DFT results

## Cu2SnSeS2 [Cmc2_1]
HSE06 results
calculated minimum vertical gap between the valence and conduction bands: 0.59 eV

## rhombohedral Sb [R-3m], +1% biaxial strain in the (11-20) plane
r2SCAN results
min. optical phonon freq. at Γ (imag. as negative): 113.5 1/cm

## Y4GaCBi(001) slab [Cmcm], outermost layer Y2GaCBi, subsurface 2 Y and, on the other side, outermost layer 2 Y, subsurface Y2GaCBi
r2SCAN results
surface energy γ̄ (mean of top and bottom surfaces): 1.31 J m-2
average of the principal surface stresses (mean of both faces, tension positive): 0.9 N/m

## La2NiIrZn4 [Amm2]
r2SCAN results
average interband ε₂ between 800 and 2500 nm: 32

## SnTe2S6 [C2/m], p-type conduction
r2SCAN + SOC results
remark: The undoped crystal's own electrons and holes change the coefficient by 10 μV/K or more up to 10¹⁸ per cm³ at 600 K and up to 10¹⁹ at 900 K, and the second set's often at heavier doping and lower temperature too. Those values hang on the gap, and on giving electrons and holes the same relaxation time. r2SCAN usually makes a gap too narrow. HSE06 gives these bands a gap of 1.13 eV
Seebeck coefficient S at T = 300 K and doping concentration 1e+18 cm⁻³: 674 μV K⁻¹
Seebeck coefficient S at T = 300 K and doping concentration 1e+19 cm⁻³: 475 μV K⁻¹
Seebeck coefficient S at T = 300 K and doping concentration 1e+20 cm⁻³: 278 μV K⁻¹
Seebeck coefficient S at T = 300 K and doping concentration 1e+21 cm⁻³: 92 μV K⁻¹

## BaYCuTe2Se [Cmcm], at 300 K
r2SCAN+rVV10 results
κ_L ∥ a (within one 100 nm grain): 1.8 W/(m K)
b-axis lattice thermal conductivity of a single 100 nm grain: 1.0 W/(m K)
lattice thermal conductivity along the c axis within a single 100 nm grain: 1.6 W/(m K)

## MnTiO4 [I-4m2]
r2SCAN+U results
C11: 408 GPa
C12: 106 GPa
C13: 123 GPa
C33: 249 GPa
C44: 56.5 GPa
C66: 64.7 GPa

## Al7BN8 [Cm], p-type conduction
HSE06 + SOC results
Seebeck coefficient S at T = 300 K and doping concentration 1e+18 cm⁻³: 557 μV K⁻¹
Seebeck coefficient S at T = 300 K and doping concentration 1e+19 cm⁻³: 360 μV K⁻¹
Seebeck coefficient S at T = 300 K and doping concentration 1e+20 cm⁻³: 177 μV K⁻¹
Seebeck coefficient S at T = 300 K and doping concentration 1e+21 cm⁻³: 88 μV K⁻¹

## V2MoMn3 [P4/mmm]
r2SCAN results
imaginary part of the dielectric constant due to interband transitions at 3 eV: 25
imaginary part of the dielectric constant due to interband transitions at 5 eV: 12

## C11H10O2 [P-1]
r2SCAN+rVV10 results
calculated band gap E_g: 2.82 eV

## ordered CaAuAs0.5P0.5 [P3m1], +1.8% shear strain between [0001] and [11-20]
r2SCAN results
remark: doubtful
min. optical phonon freq. at Γ (imag. as negative): 42.13 1/cm

## RbYSnS3 [Pnma]
r2SCAN+rVV10 results
principal EFG component V_zz at the Sn site: -14.2 ×10²¹ V/m²
Sn-site field-gradient asymmetry parameter: 0.05

## Y2SnN [R-3m]
r2SCAN results
principal EFG component V_zz at the Y site: 1.16 ×10²¹ V/m²
Y-site field-gradient asymmetry parameter: 0.00
principal EFG component V_zz at the Sn site: -36.3 ×10²¹ V/m²
Sn-site field-gradient asymmetry parameter: 0.00
principal EFG component V_zz at the N site: 0.10 ×10²¹ V/m²
N-site field-gradient asymmetry parameter: 0.00

## Sc2HfN2 [R-3m]
r2SCAN results
mean atomic volume: 14.1 Å3/atom

## Sc6SiAs2Te3 [C2/m]
r2SCAN results
ΔH_f: -1.38 eV per atom

## K2AgAs3Se6 [P2_1/c], As monovacancy (VAs), site 4e at 0.39 0.17 0.51
r2SCAN+rVV10 with HSE06 band edges results
remark: further charges may be stable
ZPL position for electron capture by a center of charge +1: 1.23 eV
classical NMP barrier (e⁻ capture, initial charge state +1): 0.05 eV

## Y3RhPd2 [P4/mmm]
r2SCAN results
average interband ε₂ between 800 and 2500 nm: 18

## FeAl [Pnma]
MEAM (force field) results
mean atomic volume: 13.1 Å3/atom
experiment: FeAl (Pm-3m): volume 12.32 Å³/atom (diffraction)

## SrZn2(AsO4)2 [P2_1/c], As monovacancy (VAs), site 4e at 0.45 0.7 0.06
r2SCAN with HSE06 band edges results
(2+/3+) level relative to the valence band maximum: 0.06 eV
(2+/3+) level's depth below the conduction band minimum: 5.01 eV
(+/2+) level relative to the valence band maximum: 1.60 eV
(+/2+) level's depth below the conduction band minimum: 3.47 eV
(0/+) level relative to the valence band maximum: 2.28 eV
(0/+) level's depth below the conduction band minimum: 2.79 eV

## Ti2Pd3Au4 [C2/m]
r2SCAN results
C44: 79.8 GPa
C55: 49.9 GPa
C66: 90.9 GPa
C15: 17.8 GPa
C25: -5.5 GPa
C35: -8.1 GPa

## WMoRu4Rh2 [Amm2]
PET-OMAD-S (machine-learned potential) results
Hill-averaged shear modulus G_H: 152.8 GPa
E_Hill: 390.9 GPa
ν_H: 0.279
polycrystalline P-wave velocity: 6.103 km s⁻¹
transverse elastic wave velocity in the polycrystal: 3.377 km s⁻¹
Debye temperature from elastic wave velocities: 467.2 K

## CrC6O6 [Pnma]
r2SCAN+rVV10 results
calculated band gap E_g: 3.78 eV

## CsCl-type TiRe, dilute Al impurity
r2SCAN results
remark: it replaces Re; with a chemical potential of -0.52 eV for the replaced atom
dissolution energy from the elemental solute: -1.01 eV

## SrAgTeBr [R-3m]
r2SCAN+rVV10 shifted to the HSE06 gap results
calculated onset energy in excess of the band gap E_g: 0.04 eV
threshold energy for direct absorption of 10 per micrometer: 3.24 eV
optical absorption coefficient for vertical transitions at a wavelength of 589 nm: 0.00 per μm
photovoltaic efficiency limit of a 0.5 μm film from direct optical transitions: 11.3 %

## Ti–Nb–Hf–O glass (16.9 at.% Ti, 12.5 at.% Nb, 1.9 at.% Hf and 68.8 at.% O)
r2SCAN+rVV10 results
remark: a learned potential made the glass
average BEC of Hf: 5.70 e
average BEC of Nb: 6.39 e
average BEC of O: -2.62 e
average BEC of Ti: 5.33 e

## La4Rh2Au [I-42d]
r2SCAN results
imaginary part of the dielectric constant due to interband transitions at 3 eV: 16
imaginary part of the dielectric constant due to interband transitions at 5 eV: 7.4

## HoPS4 [I41/acd], at 300 K
r2SCAN results
κ_L ∥ a (within one 100 nm grain): 0.90 W/(m K)
b-axis lattice thermal conductivity of a single 100 nm grain: 0.90 W/(m K)
lattice thermal conductivity along the c axis within a single 100 nm grain: 1.0 W/(m K)

## SnSbSe4 [C2/m]
r2SCAN+rVV10 results
Sn 5s PDOS at E_F (states/eV/Sn atom): 0.041
Sn 5p PDOS at E_F (states/eV/Sn atom): 0.023
Sb 5s PDOS at E_F (states/eV/Sb atom): 0.39
Sb 5p PDOS at E_F (states/eV/Sb atom): 0.029
Se 4p PDOS at E_F (states/eV/Se atom): 0.35

## Co2Ni5Pd2 [C2/m]
r2SCAN results
net magnetic moment μ: 0.92 μB/atom

## Cmcm InI(010) on I-4 ZnAl2Se4(100)
r2SCAN+rVV10 with HSE06 band edges results
ΔE_v (InI relative to ZnAl2Se4): 2.69 eV
ΔE_c (InI relative to ZnAl2Se4): 0.88 eV

## BaEuCu2Sb2 [P-3m1]
r2SCAN+rVV10 results
Eu spin moment magnitude (with SOC): 6.81 Bohr magnetons
net spin moment with SOC: 7.00 μB per formula unit

## HfTiS6 [Pm], electrons
r2SCAN + SOC results
remark: The undoped crystal's own electrons and holes change the coefficient by 10 μV/K or more up to 10¹⁹ per cm³ at 900 K, and the second set's often at heavier doping and lower temperature too. Those values hang on the gap, and on giving electrons and holes the same relaxation time. r2SCAN usually makes a gap too narrow. HSE06 gives these bands a gap of 1.46 eV
Seebeck coefficient S at T = 300 K and doping concentration 1e+18 cm⁻³: -557 μV K⁻¹
Seebeck coefficient S at T = 300 K and doping concentration 1e+19 cm⁻³: -360 μV K⁻¹
Seebeck coefficient S at T = 300 K and doping concentration 1e+20 cm⁻³: -172 μV K⁻¹
Seebeck coefficient S at T = 300 K and doping concentration 1e+21 cm⁻³: -45 μV K⁻¹